formula; symmetry; case; functional; remark; result; observed
bixbyite In2O3; -; diffusion of In-site Ti via In vacancies, 2- charge state; HSE06; "The lowest form's or the saddle's largest moves, in the smaller cell and then in HSE06, add up to over 0.8 Å, so HSE06's value is less sure; r2SCAN's value in the smaller cell, where this and the later corrections are taken, differs from the larger cell's by 0.25 eV; this method missed its lab check"; migration barrier (in all three dimensions) 2.57 eV; -
YbCN3H3; P6_3/m; -; r2SCAN; -; "colour CIELAB (L*) 38; colour CIELAB (a*) 16; colour CIELAB (b*) 3; colour CIELAB (C*) 16"; -
La3Mg7Ir4; C2/m; -; r2SCAN; -; "mean Bader basin volume (La) 23.2 Å³; mean Bader basin volume (Mg) 8.2 Å³; mean Bader basin volume (Ir) 43.7 Å³"; -
LuCd4O(BO3)3; Cm; on the r2SCAN structure; PBEsol with ACBN0's U's; -; calculated band gap 4.20 eV; -
InSnF3; Cmcm; -; r²SCAN+rVV10; -; "hole density of states mass 3.4 m_e; effective density of valence states at 300 K 1.6e+20 per cm³; distance to the next valence band 0.00 eV"; -
YCu6O8; Fm-3m; -; r2SCAN; -; Curie Weiss temperature -143 K; -
Rb4CdV5O15Cl; P4; -; r2SCAN; -; "energy above hull 0.0 meV/atom; cohesive energy 5.20 eV/atom; density 3.51 g/cm³"; -
Sc2Ga2AlN5; R3m; -; r²SCAN+D3(BJ); -; "calculated widest gap near the Fermi level 1.775 eV; calculated gap between filled and empty levels 1.775 eV"; -
double perovskite Ba2ZnMoO6; -; La_{Ba}; r²SCAN with HSE06 band edges; further charges may be stable; "unpaired electrons (charge +1) 0.00; unpaired electrons (charge 0) 1"; -
CuInSe2 (110) (I-42d) on top of ZnGeAs2 (110) (I-42d); -; -; r²SCAN+rVV10; not checked against measurements; "valence offset (film less substrate) -0.05 eV; conduction offset (film less substrate) -0.63 eV"; -
AuGaSi; C2/m; -; r2SCAN; -; "mean Bader charge (Au) -1.04 e; mean Bader charge (Ga) 0.53 e; mean Bader charge (Si) 0.51 e"; -
MoxW1−xS2 (x = 0.359); R3m; substitutionally disordered alloy; r²SCAN+rVV10; -; "mixing energy -1.5 meV/atom; interaction parameter -0.020 eV per shared site; density 6.62 g/cm³; volume above Vegard's law 0.1 %"; -
As2Se3; P-1; N_{Se}, site 2i at 0.32 0.78 0.89, in the growth that favours it most; r²SCAN+rVV10 with HSE06 band edges; further charges may be stable; "formation energy with Fermi level at valence band top (charge +1) 3.25 eV; formation energy with Fermi level at valence band top (charge 0) 3.03 eV; formation energy with Fermi level at valence band top (charge -1) 3.38 eV"; -
HfGeS; P4/nmm; (100)-oriented surface, terminated by half a plane of HfGeS, with HfGeS beneath; r2SCAN; -; tensile surface stress averaged over directions 1.5 N/m; -
Rb3AuH6; I4/mmm; -; r2SCAN; -; "mean Bader charge (Rb) 0.80 e; mean Bader charge (Au) 0.07 e; mean Bader charge (H) -0.41 e"; -
Sn3Se2S; Immm; -; r²SCAN+rVV10; -; calculated band gap 0.00 eV; -
RaPuBr6; R-3; -; r²SCAN+rVV10; -; "nearest neighbours (Pu–Br) 2.76 Å; nearest neighbours (Ra–Br) 3.32 Å"; -
gamma′-Ni3Al; -; -; r2SCAN; -; "elastic constant (C11) 276 GPa; elastic constant (C12) 166 GPa; elastic constant (C44) 154 GPa"; C11 = 224.3 GPa (cubic L12, single crystal), C12 = 149 GPa, C44 = 125.8 GPa (cubic L12, single crystal)
Pd4Ag3Al; I4/mmm; -; r2SCAN; -; states at the Fermi level 0.25 per eV per atom; -
inverse spinel MgIn2S4; Imma; -; PBE+D3; -; formation energy -0.89 eV/atom; -
Ba2CeTa2N6; I4/mmm; -; r2SCAN; -; "bulk over shear modulus 1.99; longitudinal sound speed 5.23 km/s; transverse sound speed 2.87 km/s; mean sound speed 3.20 km/s; Debye temperature 379 K; minimum lattice thermal conductivity 0.97 W/(m K)"; -
IrPt4Zn5; P4/mmm; Ir-193 Moessbauer spectrometry; r2SCAN; -; isomer shift against Ir metal (Ir) -0.79 mm/s; -
LaPtCu4; P-6m2; on the lattice of SrPtCu4; PBEsol; -; resistivity times mean free path, ρλ (along c) 9.949 10⁻¹⁶ Ω m²; -
Ruddlesden–Popper Ba3Sn2O7; -; -; r2SCAN; -; formation energy -2.55 eV/atom; -